{"formula": "MgAu8Al2", "sg": "P-1", "xc": "HSE06", "N(E) within ~0.4 eV of E_F [states/eV per atom]": 0.205}
{"formula": "PdZn5", "sg": "P2/m", "xc": "BEEF-vdW", "N(E) within ~0.4 eV of E_F [states/eV per atom]": 0.257}
{"formula": "Al1 Ir1 Rh1 Zn1", "sg": "P4̄3m, no. 215", "xc": "PBEsol", "N(E) within ~0.4 eV of E_F [states/eV per atom]": 0.314, "VRH shear modulus G [GPa]": 114.6, "polycrystalline Young's modulus (Hill) [GPa]": 294.0, "C11 [GPa]": 350.2, "C12 [GPa]": 163.1, "C44 [GPa]": 131.2}
{"formula": "NbW2Mo9", "sg": "Immm", "case": "+0.75% biaxial strain in the (010) plane", "xc": "r²SCAN", "N(E) within ~0.4 eV of E_F [states/eV per atom]": 0.538, "strain energy per atom [meV/atom]": 2.450, "mean in-plane normal stress in the tension-positive convention [GPa]": 3.308}
{"formula": "In3 Pt2", "sg": "P3̄m1, no. 164", "case": "rhodium substitutional on platinum, 1 in 12", "xc": "r²SCAN", "N(E) within ~0.4 eV of E_F [states/eV per atom]": 0.246}
{"formula": "Gd1 La6 Se8", "sg": "Fm3̄m, no. 225", "case": "-3.6% biaxial strain in the (001) plane", "xc": "HSE06", "N(E) within ~0.4 eV of E_F [states/eV per atom]": 0.377, "spin polarisation in the vicinity of the Fermi level [%]": 8.19, "maximum spin magnetic moment on a single atom [μ_B]": 7.124, "strain energy per atom [meV/atom]": 44.73, "mean in-plane normal stress in the tension-positive convention [GPa]": -7.489}
{"formula": "Hf2 Te1", "sg": "C2/m, no. 12", "case": "+2% biaxial strain in the (001) plane", "xc": "PBEsol", "N(E) within ~0.4 eV of E_F [states/eV per atom]": 0.743, "strain energy per atom [meV/atom]": 8.676, "mean in-plane normal stress in the tension-positive convention [GPa]": 3.021}
{"formula": "β-brass (CuZn)", "sg": "Pm3̄m, no. 221", "xc": "PBEsol", "N(E) within ~0.4 eV of E_F [states/eV per atom]": 0.245, "VRH shear modulus G [GPa]": 38.27, "polycrystalline Young's modulus (Hill) [GPa]": 105.3, "C11 [GPa]": 148.7, "C12 [GPa]": 136.7, "C44 [GPa]": 100.6, "measured": "shear modulus = 36.9 GPa (298 K, Hill average of single-crystal elastic constants, ultrasonic), C11 = 129.1 GPa (experiment), C12 = 109.7 GPa (298 K, adiabatic), C44 = 82 GPa (B2, single crystal, 298 K); CuZn (bcc): Young's modulus = 98.067 GPa (polycrystal)"}
{"formula": "Cr1 Pd9 Sc2", "sg": "P4/mmm, no. 123", "xc": "AM05", "N(E) within ~0.4 eV of E_F [states/eV per atom]": 0.833, "spin polarisation in the vicinity of the Fermi level [%]": 25.90, "maximum spin magnetic moment on a single atom [μ_B]": 2.912}
{"formula": "Ca2 La1 Ni8 Sr1", "sg": "R3m, no. 160", "xc": "PBEsol", "N(E) within ~0.4 eV of E_F [states/eV per atom]": 0.763, "Ca₃LaNi₈–Sr₃LaNi₈ mixing energy (R3m endmembers as reference) [meV/atom]": 4.077}
{"formula": "Mo1 S7 Se1 Ta3", "sg": "R3m, no. 160", "case": "neutral interstitial molybdenum, 36-atom cell", "xc": "HSE06+D3(BJ)", "remark": "doubtful: the cells may differ in a second way, such as a distortion that only some of them made, so their differences needn't come from the stated change", "N(E) within ~0.4 eV of E_F [states/eV per atom]": 0.451}
{"formula": "Al5 In1", "sg": "P4/mmm, no. 123", "case": "neutral indium antisite on the aluminum site (site 2 of 3), 54-atom cell", "xc": "HSE06", "remark": "doubtful", "N(E) within ~0.4 eV of E_F [states/eV per atom]": 0.337}
{"formula": "Ga1 Pu1 Sn1", "sg": "P6/mmm, no. 191", "case": "1 + 1 superlattice", "xc": "vdW-DF-cx", "N(E) within ~0.4 eV of E_F [states/eV per atom]": 1.845, "spin polarisation in the vicinity of the Fermi level [%]": 72.11, "maximum spin magnetic moment on a single atom [μ_B]": 5.316}
{"formula": "Ba1 Co1 Fe1 P2", "sg": "I4̄m2, no. 119", "case": "neutral vacant iron site, 25-atom cell", "xc": "LDA", "N(E) within ~0.4 eV of E_F [states/eV per atom]": 0.604}
{"formula": "Cd1 Pb1 Se2", "sg": "P4/mmm, no. 123", "xc": "r²SCAN", "N(E) within ~0.4 eV of E_F [states/eV per atom]": 0.145, "highest phonon frequency at q = 0 for the cell used in the calculation [cm-1]": 119.4, "PbSe–CdSe mixing energy (Fm3̄m endmembers as reference) [meV/atom]": 63.39}
{"formula": "Pt", "sg": "I4/mmm, no. 139", "case": "substitutional lutetium atom, 1 in 36", "xc": "PBEsol", "N(E) within ~0.4 eV of E_F [states/eV per atom]": 1.370}
{"formula": "Ru2 Si1", "sg": "Pnma, no. 62", "xc": "r2SCAN+D3(BJ)", "N(E) within ~0.4 eV of E_F [states/eV per atom]": 0.732}
{"formula": "Ni1 Pt3 Si8", "sg": "Pm3̄m, no. 221", "xc": "r²SCAN", "N(E) within ~0.4 eV of E_F [states/eV per atom]": 0.279}
{"formula": "Al3 Ir1", "sg": "P6₃/mmc, no. 194", "case": "lead substitutional on aluminum (3-fold site), 1.85% Pb", "xc": "HSE06", "N(E) within ~0.4 eV of E_F [states/eV per atom]": 0.133}
{"formula": "Ga2 Mn1 O8 Sb1", "sg": "Cmmm, no. 65", "case": "at 15 GPa", "xc": "r²SCAN", "N(E) within ~0.4 eV of E_F [states/eV per atom]": 0.210, "spin polarisation in the vicinity of the Fermi level [%]": 76.97, "maximum spin magnetic moment on a single atom [μ_B]": 2.276}
{"formula": "Al1 In1 Pd6", "sg": "Fm3̄m, no. 225", "case": "1 + 1 superlattice", "xc": "PBEsol", "N(E) within ~0.4 eV of E_F [states/eV per atom]": 0.758, "VRH shear modulus G [GPa]": 53.56, "polycrystalline Young's modulus (Hill) [GPa]": 146.3, "ν_H": 0.366, "longitudinal sound speed in the polycrystalline material [km s⁻¹]": 4.838, "aggregate shear-wave velocity V_S [km s⁻¹]": 2.226}
{"formula": "Nb2 Re1 Se8 W1", "sg": "Pmm2, no. 25", "case": "neutral rhenium antisite on the niobium site (site 2 of 2), 24-atom cell", "xc": "rVV10", "N(E) within ~0.4 eV of E_F [states/eV per atom]": 0.363, "spin polarisation in the vicinity of the Fermi level [%]": -1.23, "M_tot per cell [μ_B]": 0.782, "maximum spin magnetic moment on a single atom [μ_B]": 0.150}
{"formula": "Hf1 Pd2 Pt1", "sg": "Cmcm, no. 63", "case": "neutral vacant palladium site, 32-atom cell", "xc": "PBEsol", "N(E) within ~0.4 eV of E_F [states/eV per atom]": 0.294}
{"formula": "Fe5Ga", "sg": "C2/m", "case": "In substituting for Ga, 1 in 4", "xc": "PBEsol", "N(E) within ~0.4 eV of E_F [states/eV per atom]": 0.887, "spin polarisation in the vicinity of the Fermi level [%]": -16.82, "M_tot per cell [μ_B]": 43.56, "maximum spin magnetic moment on a single atom [μ_B]": 2.376}
{"formula": "TaNb5Mo6", "sg": "C2/m", "case": "Hf substituting for Nb (site 3 of 3), 1 in 10", "xc": "HISS", "N(E) within ~0.4 eV of E_F [states/eV per atom]": 0.692}
{"formula": "rocksalt LuBi", "case": "silicon substitutional on bismuth, 25% Si", "xc": "revTPSS", "N(E) within ~0.4 eV of E_F [states/eV per atom]": 0.348}
{"formula": "Ba2 O6 Sc1 Ti1", "sg": "Fm3̄m, no. 225", "xc": "PBEsol", "N(E) within ~0.4 eV of E_F [states/eV per atom]": 0.650, "spin polarisation in the vicinity of the Fermi level [%]": -24.78, "VRH shear modulus G [GPa]": 83.24, "polycrystalline Young's modulus (Hill) [GPa]": 211.0, "C11 [GPa]": 275.6, "C12 [GPa]": 88.93}
{"formula": "Ti4TaNbMo6", "sg": "Cm", "xc": "HSE06", "N(E) within ~0.4 eV of E_F [states/eV per atom]": 0.643, "Ti₂NbMo₃–Ti₂TaMo₃ mixing energy (Amm2 endmembers as reference) [meV/atom]": 0.227}
{"formula": "Al9 Cu1 Ni1 Pt4", "sg": "Cm, no. 8", "xc": "PBEsol", "N(E) within ~0.4 eV of E_F [states/eV per atom]": 0.467}
{"formula": "TaNbZn4Tl2", "sg": "P4/mmm", "case": "1 + 1 superlattice", "xc": "r²SCAN", "N(E) within ~0.4 eV of E_F [states/eV per atom]": 0.263}
{"formula": "Fe2 Hf3 Se4 Ti3 Zr6", "sg": "P31m, no. 157", "case": "at 6 GPa", "xc": "HSE06", "N(E) within ~0.4 eV of E_F [states/eV per atom]": 0.464}
{"formula": "Sc2 Y1 Zn1", "sg": "P4/mmm, no. 123", "case": "neutral boron interstitial defect, 32-atom cell", "xc": "rVV10", "N(E) within ~0.4 eV of E_F [states/eV per atom]": 1.270}